First-principles data

According to r2SCAN meta-GGA, orthorhombic Cu2Ti [Cmcm, #63] has a maximum local magnetic moment of 0.57 Bohr magnetons, a net magnetization of 0.00 T, an absolute spin polarisation at the Fermi level of 0.00 % and a FM stabilisation energy against the most favourable competing order of -11 meV per magnetic atom.
At the r2SCAN meta-GGA level, Er2CdS4 [Fd-3m] shows an average energy of the polar longitudinal-optic modes of 36 meV.
At the r2SCAN meta-GGA level, triclinic AuGaSn [P-1, #2] shows a n(Sn 5s) per atom summed over filled states of 1.6, an occupied Sn 5s band centre relative to E_F of -6.89 eV, a n(Sn 5p) per atom summed over filled states of 2.4 and an occupied Sn 5p band centre relative to E_F of -3.55 eV.
According to r2SCAN meta-GGA, tetragonal Cu2RhZr [I4/mmm, #139] has a shear modulus μ of 49.2 GPa, an E of 135 GPa, a lateral contraction ratio ν of 0.37, a density of 9.23 g/cc, a bulk modulus (K) of 170 GPa and an elastic anisotropy index Aᵁ of 2.5.
At the r2SCAN meta-GGA level, Nb2CoB2 [Immm] shows a bare conduction-electron plasma energy E_p of 3.10 eV, an energy of the lowest plasmon mode of 22.27 eV, a percentage of solar radiation absorbed by an opaque slab of 42 %, a visible light transmission (VLT) through a 10 nm film of 22 % and a mean ε2 over 800–2500 nm (interband only, no Drude term) of 51.
At the r2SCAN+U+rVV10 level, trigonal CuMn2O6 [P-31m, #162] shows a formation energy from the elements of -1.3 eV per atom.
At the r2SCAN50 level, cubic BiCaNa [F-43m, #216] shows a theoretical direct band gap of 3.429 eV.
According to r2SCAN meta-GGA, the interface between crystalline Pt3Au and amorphous Al2O3, with 2 interfacial O atoms per nm² (remark: a learned potential made the glass) has a work function of the separated electrode of 5.952 eV and a rigid work of separation of 1.177 J/m².
According to GGA-PBEsol, orthorhombic CrTi2 [Cmcm, #63] has a V/N of 15 A^3/atom.
According to r2SCAN meta-GGA, the (100) surface of olivine-type CaYGaO4 [Pnma] (ending in O over 2 Ca and, on the other side, ending in GaO over 2 O) has a mean surface energy γ of 1.47 J/m², a filled surface-state position with respect to the VB maximum of 0.56 eV, an energy of the lowest unoccupied surface state below the CBM of 0.34 eV and a mean direction-averaged surface stress (tensile positive) of -0.1 N/m.
According to r2SCAN meta-GGA, monoclinic F4KLiPb [P21/m, #11] has a ΔE_hull of 62 meV per atom, a cohesive energy E_c of 4.03 eV per atom, a density of 4.85 g/cc and a formation energy per atom including spin-orbit coupling of -2.730 eV per atom.
At the HSE06 + spin-orbit coupling level, holes in bulk Janus 3R-molybdenum sulfide selenide shows a (PF/τ)_max (300 K) of 3.7 ×10¹⁰ W/(m K² s), a (PF/τ)_max (600 K) of 10 ×10¹⁰ W/(m K² s) and a (PF/τ)_max (900 K) of 23 ×10¹⁰ W/(m K² s).
At the r2SCAN + spin-orbit coupling level, tetragonal AlBe2LiSe4 [I-42m, #121] shows a VB split-off energy of 0.40 eV, a valence-band spin splitting of 0.00 meV and a magnitude of the conduction-band spin splitting of 0.00 meV.
At the r2SCAN meta-GGA level, triclinic Ge2O5Sr [P-1, #2] shows an elastic stiffness constant C24 of 14.3 GPa, an elastic stiffness constant C25 of 26.8 GPa, an elastic stiffness constant C26 of -16.6 GPa, an elastic stiffness constant C34 of -29.1 GPa, an elastic stiffness constant C35 of 7.0 GPa and an elastic stiffness constant C36 of -10.9 GPa.
Measurements on CF5NS (Pnma) find a volume of 14.56 Å³/atom (diffraction). According to r2SCAN+rVV10, orthorhombic CF5NS [Pnma, #62] has a V/N of 13 A^3/atom.
At the r2SCAN, against HSE06's band edges level, H at an interstitial site (H_i) in tetragonal As2BeSi [P-4m2, #115] shows a position of the defect's donor level below E_CBM of 0.57 eV, an acceptor energy level E_A measured from the top of the valence band of 0.74 eV, a depth of the defect's deepest level from the nearer band edge of 0.57 eV and a defect formation energy of interstitial hydrogen in the +1 charge state for E_F at the top of the valence band of 1.37 eV.